{"formula": "CrSeS", "sg": "P-6m2", "xc": "r2SCAN+rVV10", "net spin moment [μ_B/atom]": 0.00}
{"formula": "HfMnAs2", "sg": "P-3m1", "xc": "r2SCAN", "density of electronic states at ε_F [per eV per atom]": 0.27}
{"formula": "AlPaGeO6", "sg": "P-31c", "xc": "r2SCAN", "formation energy [eV atom⁻¹]": -3.02}
{"formula": "TaWS4", "sg": "Pm", "xc": "r2SCAN+rVV10", "elastic modulus c44 [GPa]": 14.3, "elastic modulus c55 [GPa]": 14.4, "elastic modulus c66 [GPa]": 84.7, "elastic modulus c15 [GPa]": -3.9, "elastic modulus c25 [GPa]": 3.1, "elastic modulus c35 [GPa]": -0.1}
{"formula": "HfAu4In", "sg": "C2/m", "xc": "r2SCAN", "principal component of the electric field gradient at the hafnium site [×10²¹ V/m²]": 13.7, "magnitude of the Hf quadrupole coupling constant [MHz]": 1116, "highest zero-field quadrupole resonance frequency of the Hf nuclei [MHz]": 239, "principal component of the electric field gradient at the indium site [×10²¹ V/m²]": -8.23, "η_Q(In)": 0.98}
{"formula": "zircon-type BiVO4", "case": "under biaxial strain of -0.8% in the (001) plane", "xc": "MACE-MPA-0 (machine-learned potential)", "total energy per atom referenced to zero strain [meV per atom]": 1.037, "mean biaxial stress (tension positive) [GPa]": -1.431}
{"formula": "ScInF6", "sg": "R-3", "xc": "r2SCAN", "optical dielectric constant calculated with r2SCAN": 2.17}
{"formula": "KZrO3", "sg": "C2/m", "xc": "HSE06", "volume [Å3/atom]": 14.5}
{"formula": "Y12Co6Ag", "sg": "Im-3", "xc": "r2SCAN", "on-site magnetic moment m_Y [Bohr magnetons]": 0.14, "on-site magnetic moment m_Co [Bohr magnetons]": -0.91, "on-site magnetic moment m_Ag [Bohr magnetons]": 0.18}
{"formula": "Sm2Mo2C3", "sg": "C2/m", "xc": "r2SCAN", "Sm 5d orbital occupancy per atom": 2.1, "Mo 4d orbital occupancy per atom": 5.0, "Mo 4d-band center vs. E_F (occupied states) [eV]": -3.32, "C 2p orbital occupancy per atom": 3.1, "C 2p-band center vs. E_F (occupied states) [eV]": -3.61}
{"formula": "Zr3RhPt2ZnIn2", "sg": "Amm2", "xc": "r2SCAN", "elastic modulus c44 [GPa]": 59.9, "elastic modulus c55 [GPa]": 76.5, "elastic modulus c66 [GPa]": 66.5}
{"formula": "Ba2ZrTiO6", "sg": "Fm-3m", "xc": "r2SCAN", "m*_DOS (electrons) [m₀]": 2.7, "CB effective density of states at room temperature [cm⁻³]": 1.1e+20, "E_CB2 − E_CB1 [eV]": 0.00, "valence-band hole effective mass [m₀]": 2.0, "density of states effective mass of holes [m₀]": 6.8, "effective density of states in the valence band at room temperature [cm⁻³]": 4.4e+20}
{"formula": "MnAs4", "sg": "C2/m", "xc": "r2SCAN", "normalized volume derivative of the magnetic moment, (V/M)(dM/dV)": 1.12, "bulk modulus under hydrostatic loading [GPa]": 38.3}
{"formula": "Hf7TiO16", "sg": "P1", "xc": "r2SCAN", "⟨ε_∞⟩": 4.90, "isotropic average of the static dielectric tensor": 25.0, "mean polar optical phonon energy [meV]": 74, "⟨ħω_ph⟩ [meV]": 46}
{"formula": "RbNa2TmF6", "sg": "R3", "case": "Ba replacing Rb", "xc": "r2SCAN with HSE06 band edges", "remark": "further charges may be stable", "zero-phonon line (ZPL) for hole capture at q = 0 [eV]": 7.29, "relaxation energy for hole capture in charge state 0 [eV]": 2.00, "avg. phonon energy (h⁺ capture at q = 0) [meV]": 31, "lower limit of the Huang-Rhys parameter for hole capture at q = 0": 64.9, "classical energy barrier for hole capture by multiphonon emission at charge 0 [eV]": 3.49, "peak photon energy emitted if hole capture by the 0 charge state is radiative [eV]": 5.29}
{"formula": "rutile NiF2", "xc": "HSE06", "electronic dielectric constant": 2.45, "n": 1.57, "birefringence Δn": 0.033, "reflectivity below the band gap": 0.049, "high-frequency polarizability α_∞ [Å³ per formula unit]": 2.60, "lab value": "refractive index = 1.56"}
{"formula": "Ti3SnC", "sg": "Cmcm", "xc": "r2SCAN", "real part of the dielectric function at 633 nm": 5.2, "ε_2 at 633 nm": 15}
{"formula": "C8H16Au2N8Zn", "sg": "C2/m", "case": "electrons as charge carriers", "xc": "r2SCAN + SOC", "thermopower at 600 K for a doping level of 1e+18 cm⁻³ [μV/K]": -624, "thermopower at 600 K for a doping level of 1e+19 cm⁻³ [μV/K]": -426, "thermopower at 600 K for a doping level of 1e+20 cm⁻³ [μV/K]": -230, "thermopower at 600 K for a doping level of 1e+21 cm⁻³ [μV/K]": -34}
{"formula": "PbHf0.5Ge0.5O3/KNbO3 on KNbO3(001)", "xc": "a dielectric-dependent hybrid + SOC", "valence-band offset (PbHf0.5Ge0.5O3 minus KNbO3) [eV]": 0.667, "calculated energy gap of PbHf0.5Ge0.5O3 [eV]": 3.339, "calculated energy gap of KNbO3 [eV]": 2.889}
{"formula": "Tl2PdF5", "sg": "P4/mmm", "xc": "r2SCAN", "m*_DOS (electrons) [m₀]": 1.7, "CB effective density of states at room temperature [cm⁻³]": 5.7e+19, "splitting between the lowest CB and the next like-spin CB [eV]": 0.10, "valence-band hole effective mass [m₀]": 0.53, "density of states effective mass of holes [m₀]": 6.6, "effective density of states in the valence band at room temperature [cm⁻³]": 4.3e+20}
{"formula": "P4/nmm WO3(001) on I41/a CaZnF4(001)", "xc": "r2SCAN+rVV10 with HSE06 band edges", "valence-band offset (WO3 minus CaZnF4) [eV]": 1.06, "conduction-band offset (WO3 minus CaZnF4) [eV]": -5.10}
{"formula": "Y2WO6", "sg": "P212121", "xc": "r2SCAN", "electron effective mass along the a axis [m₀]": 3.0, "conduction-band effective mass along b [m₀]": 3.3, "electron mass parallel to the c-axis [m₀]": 27}
{"formula": "BaPdIn", "sg": "P213", "xc": "r2SCAN", "barium 5d density of states at the Fermi energy per eV per barium atom": 0.53, "palladium 4d density of states at the Fermi energy per eV per palladium atom": 0.17, "indium 5s density of states at the Fermi energy per eV per indium atom": 0.059, "indium 5p density of states at the Fermi energy per eV per indium atom": 0.77}
{"formula": "CrRu15GaGe15", "sg": "R3", "xc": "r2SCANh", "calculated energy band gap [eV]": 0.45}
{"formula": "YNi5P2", "sg": "Immm", "xc": "r2SCAN", "remark": "metallic, and in good metals electrons carry most of the heat", "B/G": 2.28, "longitudinal acoustic velocity [km/s]": 6.23, "sound velocity v_T (shear mode) [km/s]": 3.28, "average sound velocity [km/s]": 3.66, "Debye temperature (Θ_D) [K]": 467, "lower limit of lattice thermal conductivity [W/m·K]": 1.3}
{"formula": "Ti6MnIn2", "sg": "P-62m", "case": "Zn replacing In, 1/6 substitution", "xc": "PBEsol", "substitution energy E_sub [eV]": 0.47}
{"formula": "Ho2CdS4", "sg": "Fd-3m", "xc": "r2SCAN+rVV10 and r2SCAN", "electron Fröhlich parameter α_e": 1.01, "electron polaron binding energy [meV]": 37, "electron-polaron mass m_pol [m₀]": 0.31, "Fröhlich electron-phonon coupling parameter for holes": 1.94, "hole polaron stabilization energy [meV]": 71, "effective mass of the hole polaron [m₀]": 1.6}
{"formula": "Cu2CdO4", "sg": "Fd-3m", "xc": "HSE06", "calculated min. direct gap [eV]": 1.83}
{"formula": "ScUBr6", "sg": "C2/m", "xc": "r2SCAN+rVV10 shifted to the HSE06 gap", "calculated absorption onset energy minus bandgap [eV]": 0.01, "direct absorption onset at α = 10 μm⁻¹ [eV]": 2.06, "direct absorption coefficient at 589 nm [per μm]": 14, "η_max of an ideal 0.5 μm thick solar cell (direct transitions only) [%]": 18.2}
{"formula": "Ag3AsS3", "sg": "R3c", "xc": "HSE06", "calculated energy band gap [eV]": 2.08, "lab value": "optical gap = 2.01 eV (with the transitions taken as indirect, at an unstated temperature, from a Tauc plot)"}
{"formula": "Cu3Ni3S8", "sg": "R-3m", "xc": "r2SCAN", "elastic modulus c11 [GPa]": 167, "elastic modulus c12 [GPa]": 83.8, "elastic modulus c13 [GPa]": 74.1, "elastic modulus c33 [GPa]": 165, "elastic modulus c44 [GPa]": 27.2, "elastic modulus c14 [GPa]": 8.3}
{"formula": "PbFCl-type NdOCl", "case": "Se replacing Cl", "xc": "HSE06", "remark": "4f levels left out", "(0/-1) acceptor level above the valence band [eV]": 1.95, "(0/-1) acceptor level below the conduction band [eV]": 4.11}